DFT results

I4/mcm W5Si3(110) on P63mc CuI(11-20); r²SCAN+rVV10 (remark: this method failed a lab check: work of separation); work of separation (WoS): 1.44 J/m^2
hexagonal close-packed Tb; r2SCAN; Bader partial charge averaged over Tb sites: 0.00 e
wulfenite (PbMoO4); evGW0 from r²SCAN; E_g^dir (evGW₀): 4.78 eV
CaNi4AsP2 (space group P4/mmm); AM05; enthalpy of formation: -0.68 eV atom⁻¹
Sr6Y2Al4O15 (space group C2), Mg on Y's site; HSE06; ε(-1/+1) − E_v: 0.86 eV; E_c − ε(-1/+1): 4.86 eV
K2BaSb2O7 (space group I4/mmm, #139); r2SCAN; 3p-projected electron count per K site in the occupied bands: 6.0; VBM-referenced center of mass of the occupied K 3p partial DOS: -11.40 eV; 5p-projected electron count per Ba site in the occupied bands: 5.9; VBM-referenced center of mass of the occupied Ba 5p partial DOS: -9.98 eV; 5s-projected electron count per Sb site in the occupied bands: 0.7; VBM-referenced center of mass of the occupied Sb 5s partial DOS: -8.18 eV
Co2Sc3B2N3 (space group I4/mmm); r2SCAN; bulk modulus: 225 GPa
PdSe2(001)/Li3TaO4(001); r²SCAN+rVV10; work of separation (WoS): 0.50 J/m^2; d_min (film–substrate): 2.79 Å; dipole-induced potential shift at the interface: -0.22 eV
Sr3Cr2O8 (space group R-3m, #166); r²SCANh; enthalpy of formation: -2.65 eV atom⁻¹
SrCo2Sb2 (space group I4/mmm); r2SCAN; μ_Co: 1.04 Bohr magnetons
Ca2Pt7Si12 (space group P-3, #147); r2SCAN; volume-normalized absorption cross section of a small nanosphere in water (400–700 nm): 13 μm²/μm³; volume-normalized absorption cross section of a small nanosphere in water (700–1350 nm): 5.8 μm²/μm³
CaZr2Pd9 (space group P4/mmm, #123); r2SCAN; d_NN(Zr–Pd): 2.76 Å; Pd–Pd nearest-neighbor distance: 2.81 Å; d_NN(Ca–Pd): 2.85 Å
Zn2V2O7(110)/MgCN2(11-20) heterostructure; r²SCAN+rVV10 with HSE06 band edges; valence-band offset (Zn2V2O7 minus MgCN2): -1.99 eV; conduction-band offset (Zn2V2O7 minus MgCN2): -3.57 eV
L12 Mn3Ge; r2SCAN; volume-normalized absorption cross section of a small nanosphere in water (400–700 nm): 15 μm²/μm³; volume-normalized absorption cross section of a small nanosphere in water (700–1350 nm): 4.7 μm²/μm³
R3m GeTe(11-20) on R-3m Bi2Se3(0001); r²SCAN+rVV10; work of separation (WoS): 0.28 J/m^2; d_min (film–substrate): 3.14 Å
Fe2GaB2 (space group I4_1/amd, #141); r2SCAN; highest magnetic moment on any atom: 1.56 Bohr magnetons; saturation magnetization: 0.77 T; abs(P(E_F)): 85 %; E(lowest non-FM order) − E(FM): 46.2 meV per magnetic atom
Rb2ReF6 (space group P-3m1, #164); r2SCAN; magnetization M: 0.00 μB/atom
Zr3TiO8 (space group I-42m), Ti on Zr's site, site 4d at 0 0.5 0.25; r²SCAN with HSE06 band edges (remark: further charges may be stable); emission FWHM at 300 K for hole capture in charge state -1: 0.64 eV
BaSb2F12 (space group P-1), electrons; HSE06+SOC; peak relaxation-time-normalized power factor at 300 K: 3.5 ×10¹⁰ W/(m K² s); peak relaxation-time-normalized power factor at 600 K: 9.5 ×10¹⁰ W/(m K² s); peak relaxation-time-normalized power factor at 900 K: 16 ×10¹⁰ W/(m K² s)
RbOH (space group Cmc2_1, #36), hole-type charge carriers; r²SCAN+SOC; thermoelectric power (TEP) at 900 K with doping of 1e+18 per cubic centimetre: 855 μV K⁻¹; thermoelectric power (TEP) at 900 K with doping of 1e+19 per cubic centimetre: 657 μV K⁻¹; thermoelectric power (TEP) at 900 K with doping of 1e+20 per cubic centimetre: 459 μV K⁻¹; thermoelectric power (TEP) at 900 K with doping of 1e+21 per cubic centimetre: 270 μV K⁻¹
orthorhombic Ba2SiO4 (space group Pnma, #62), substitutional Ni on the Si site; HSE06; emission FWHM at 300 K for hole capture in charge state -2: 0.71 eV
Bi2OS2 (space group Ibam, #72); LDA (remark: doubtful: it includes the strain energy of another functional's geometry); enthalpy of formation: -0.78 eV atom⁻¹
Si–Te–Se glass (25 at.% Si, 40 at.% Te and 35 at.% Se); r²SCAN+rVV10 (remark: a learned potential made the glass); ε_s: 9.02
Sr2PbSi3O9 (space group P-1, #2); r2SCAN; average Bader volume per Sr atom: 16.9 Å3; average Bader volume per Pb atom: 24.9 Å3; average Bader volume per Si atom: 2.8 Å3; average Bader volume per O atom: 16.7 Å3
SnSe2 (space group I-42d, #122), uniaxial [110] strain of -4.5%; GAM; volume per atom: 34.8 Å³/atom [measured: unstrained SnSe2 (P-3m1): volume 25.64 Å³/atom (diffraction)]
SrMg(SO4)2 (space group R-3, #148), hole-type charge carriers; r²SCAN+SOC (remark: The holes are so heavy that they may hop rather than move in bands, which the calculation assumes); thermoelectric power (TEP) at 900 K with doping of 1e+18 per cubic centimetre: 926 μV K⁻¹; thermoelectric power (TEP) at 900 K with doping of 1e+19 per cubic centimetre: 728 μV K⁻¹; thermoelectric power (TEP) at 900 K with doping of 1e+20 per cubic centimetre: 529 μV K⁻¹; thermoelectric power (TEP) at 900 K with doping of 1e+21 per cubic centimetre: 331 μV K⁻¹
Ti2Ag (space group I4/mmm, #139), uniaxial [001] strain of -1.5%; HSE06 (remark: without LO-TO splitting); highest optical phonon frequency at Γ: 314 cm-1
FeIrO4 (space group I4_1md, #109); PBEsol; enthalpy of formation: -1.12 eV atom⁻¹
Ga5AlAs3Sb3 (space group P3m1, #156), neutral antisite As on the Ga sublattice (site 3 of 5), 48-atom supercell; r2SCAN; mean outward relaxation of the nearest neighbours around the defect: 0.095 Å; largest displacement magnitude among host-lattice atoms: 0.128 Å
Y4ScTe5 (space group I4/mmm, #139); r²SCAN+rVV10; volume per atom: 28.2 Å³/atom
Sr3Al3Ge2 (space group Cmcm, #63); r2SCAN; volume per atom: 27.3 Å³/atom
YCu4Si2 (space group P42/mnm); r2SCAN; D_calc: 6.60 g/cm³; signed distance to the hull of all other phases (positive above): 54 meV/atom; cohesive energy: 4.55 eV atom⁻¹; DOS at E_F: 0.32 per eV per atom